## tetragonal Cd3SnTe4 in P4/mmm, no. 123
PBE+SOC results
N(E) within ~0.2 eV of EF: 0.288 states/eV per atom

## trigonal Ta2TiC3 in P-3m1, no. 164
DFT (PBEsol) results
N(E) within ~0.2 eV of EF: 0.314 states/eV per atom
isotropically averaged Drude plasma energy: 6.675 eV
in-plane Drude plasma frequency: 6.635 eV
free-carrier plasma energy in the c direction: 6.755 eV
(ρλ)_avg over directions: 8.710 10⁻¹⁶ Ω m²
in-plane ρλ product: 8.775 10⁻¹⁶ Ω m²

## CrB-type NbB in Cmcm
BLYP results
N(E) within ~0.2 eV of EF: 0.258 states/eV per atom
⟨vF⟩: 5.492 10⁵ m/s

## Ge2SiC in P-4m2
DFT (PBE) results
N(E) within ~0.2 eV of EF: 0.066 states/eV per atom

## Ta in Im-3m, +3% biaxial strain in the (001) plane
r2SCAN meta-GGA results
N(E) within ~0.2 eV of EF: 1.331 states/eV per atom
⟨vF⟩: 5.677 10⁵ m/s
isotropically averaged Drude plasma energy: 8.473 eV
in-plane Drude plasma frequency: 8.158 eV
free-carrier plasma energy in the c direction: 9.070 eV
(ρλ)_avg over directions: 4.509 10⁻¹⁶ Ω m²
measured: unstrained Ta (Im-3m): plasma energy 6.2 eV, plasma energy 7.2 eV (295 K, Drude fit)

## MoV2 in Fd-3m, on the lattice of TaV2
DFT (PBE) results
N(E) within ~0.2 eV of EF: 0.653 states/eV per atom

## monoclinic Co3NiC2 in Pm, no. 6, -2.4% isotropic strain within the (001) plane
SCAN results
N(E) within ~0.2 eV of EF: 0.574 states/eV per atom

## rutile-type RuO2, under uniaxial strain of +0.5% in the [001] direction
DFT (PBEsol) results
N(E) within ~0.2 eV of EF: 0.559 states/eV per atom
isotropically averaged Drude plasma energy: 3.603 eV
in-plane Drude plasma frequency: 3.590 eV
free-carrier plasma energy in the c direction: 3.629 eV
(ρλ)_avg over directions: 11.86 10⁻¹⁶ Ω m²
in-plane ρλ product: 12.28 10⁻¹⁶ Ω m²
measured: RuO2 (P42/mnm): plasma energy 3.16 eV (in the basal plane, for light polarised along a, at 10 K and at room temperature, from optical reflectivity, on a single crystal); unstrained RuO2 (P42/mnm): plasma energy 5.22 eV (Drude term of Drude-Lorentz fit, bulk)

## δ-HfN
DFT (PBE) results
N(E) within ~0.2 eV of EF: 0.311 states/eV per atom
⟨vF⟩: 10.71 10⁵ m/s
isotropically averaged Drude plasma energy: 9.139 eV
(ρλ)_avg over directions: 6.586 10⁻¹⁶ Ω m²
measured: HfN (Fm-3m): plasma energy 8.09 eV (film, 295 K, Drude-Lorentz fit to published optical spectra)

## rhombohedral Ca2N in R-3m, no. 166
WC results
N(E) within ~0.2 eV of EF: 0.271 states/eV per atom
⟨vF⟩: 5.092 10⁵ m/s
isotropically averaged Drude plasma energy: 2.771 eV
in-plane Drude plasma frequency: 3.334 eV
free-carrier plasma energy in the c direction: 0.889 eV
(ρλ)_avg over directions: 32.46 10⁻¹⁶ Ω m²
measured: plasma energy 2.78 eV (Drude-Lorentz fit to reflectivity)

## tetragonal Zr2Ag in I4/mmm, no. 139, +1.5% isotropic strain within the (001) plane
LDA (VWN) results
N(E) within ~0.2 eV of EF: 0.591 states/eV per atom
⟨vF⟩: 4.154 10⁵ m/s

## D022 TaAl3 in I4/mmm, at 3 GPa
DFT (PBEsol) results
N(E) within ~0.2 eV of EF: 0.150 states/eV per atom
isotropically averaged Drude plasma energy: 1.986 eV
in-plane Drude plasma frequency: 1.940 eV
free-carrier plasma energy in the c direction: 2.073 eV
(ρλ)_avg over directions: 52.02 10⁻¹⁶ Ω m²
in-plane ρλ product: 58.31 10⁻¹⁶ Ω m²

## C15 YIr2
r2SCAN meta-GGA results
N(E) within ~0.2 eV of EF: 0.559 states/eV per atom

## tetragonal TaZrC2 in I41/amd, no. 141
WC results
N(E) within ~0.2 eV of EF: 0.275 states/eV per atom

## silver subfluoride (Ag2F) in P-3m1
DFT (PBEsol) results
N(E) within ~0.2 eV of EF: 0.124 states/eV per atom
isotropically averaged Drude plasma energy: 4.706 eV
in-plane Drude plasma frequency: 5.457 eV
free-carrier plasma energy in the c direction: 2.623 eV
(ρλ)_avg over directions: 22.72 10⁻¹⁶ Ω m²
in-plane ρλ product: 16.98 10⁻¹⁶ Ω m²

## cubic LiCdPtSn in F-43m, no. 216
DFT (PBEsol) results
N(E) within ~0.2 eV of EF: 0.250 states/eV per atom
⟨vF⟩: 10.26 10⁵ m/s

## tetragonal LuRu2Si2 in I4/mmm, no. 139
DFT (PBE) results
N(E) within ~0.2 eV of EF: 0.514 states/eV per atom

## hexagonal Zr2CN in P-6m2, no. 187
DFT-LDA results
N(E) within ~0.2 eV of EF: 0.228 states/eV per atom

## WNbMo2 in Fm-3m
DFT (PBE) results
remark: doubtful
N(E) within ~0.2 eV of EF: 0.458 states/eV per atom
⟨vF⟩: 7.192 10⁵ m/s

## half-Heusler MgNiSb in F-43m, no. 216
DFT (PBEsol) results
N(E) within ~0.2 eV of EF: 0.471 states/eV per atom
⟨vF⟩: 6.869 10⁵ m/s
Hill-averaged shear modulus GH: 48.28 GPa
Young's modulus (Voigt–Reuss–Hill average): 123.5 GPa
elastic stiffness coefficient c11: 160.1 GPa
elastic stiffness coefficient c12: 59.61 GPa

## A15 V3Si in Pm-3n, no. 223
PBE+SOC results
N(E) within ~0.2 eV of EF: 1.508 states/eV per atom

## C15 LaRh2 in Fd-3m
DFT (PBE) results
remark: doubtful
N(E) within ~0.2 eV of EF: 0.533 states/eV per atom

## C15 ZrZn2, under uniaxial strain of -2% in the [001] direction
DFT-LDA results
N(E) within ~0.2 eV of EF: 1.188 states/eV per atom
ΔE vs. the undeformed cell: 3.093 meV per atom
tension-positive uniaxial stress: -3.369 GPa

## fcc Co
WC results
N(E) within ~0.2 eV of EF: 1.148 states/eV per atom
⟨vF⟩: 3.737 10⁵ m/s
spin polarisation in the vicinity of the Fermi level: -73.30 %
highest spin moment of any atom: 1.660 μB
measured: Co (cubic close-packed (fcc), nanocrystalline, Fm-3m): ordered moment 1.8 μB (film, 21.6 nm, for Co, 300 K, SQUID magnetometry)

## α-Ti in P63/mmc, no. 194, +1.6% equibiaxial strain in (0001), other strain components zero
r2SCAN meta-GGA results
N(E) within ~0.2 eV of EF: 0.930 states/eV per atom
⟨vF⟩: 3.122 10⁵ m/s
isotropically averaged Drude plasma energy: 3.858 eV
in-plane Drude plasma frequency: 3.843 eV
free-carrier plasma energy in the c direction: 3.889 eV
(ρλ)_avg over directions: 12.19 10⁻¹⁶ Ω m²
measured: unstrained Ti (P63/mmc): plasma energy 2.52 eV (Drude fit by eye to infrared optical constants)

## purple gold (AuAl2)
RPBE results
N(E) within ~0.2 eV of EF: 0.299 states/eV per atom
⟨vF⟩: 11.01 10⁵ m/s

## cubic Ti4CN3 in Pm-3m, no. 221
DFT (PBEsol) results
N(E) within ~0.2 eV of EF: 0.348 states/eV per atom

## NbIr in P4/mmm
r2SCAN meta-GGA results
N(E) within ~0.2 eV of EF: 0.768 states/eV per atom
⟨vF⟩: 6.445 10⁵ m/s
Hill-averaged shear modulus GH: 110.2 GPa
Young's modulus (Voigt–Reuss–Hill average): 291.6 GPa
elastic stiffness coefficient c11: 453.3 GPa
elastic stiffness coefficient c12: 155.6 GPa
measured: Young's modulus 268 GPa (L1_0)

## CsCl-type CoAl, under 5 GPa
PW91 results
N(E) within ~0.2 eV of EF: 0.426 states/eV per atom
⟨vF⟩: 3.190 10⁵ m/s

## TiAg2Al in P4mm, on the lattice of TiCu2Al
r2SCAN meta-GGA results
N(E) within ~0.2 eV of EF: 0.542 states/eV per atom
⟨vF⟩: 4.462 10⁵ m/s

## rhombohedral Ga2NP in R3m, no. 160
DFT (PBEsol) results
N(E) within ~0.2 eV of EF: 0.079 states/eV per atom
Hill-averaged shear modulus GH: 56.89 GPa
Young's modulus (Voigt–Reuss–Hill average): 145.8 GPa
elastic stiffness coefficient c11: 185.7 GPa
elastic stiffness coefficient c12: 73.19 GPa
elastic stiffness coefficient c13: 60.02 GPa

## NbRuAgAl in I-4m2
DFT-LDA results
N(E) within ~0.2 eV of EF: 0.991 states/eV per atom
⟨vF⟩: 3.199 10⁵ m/s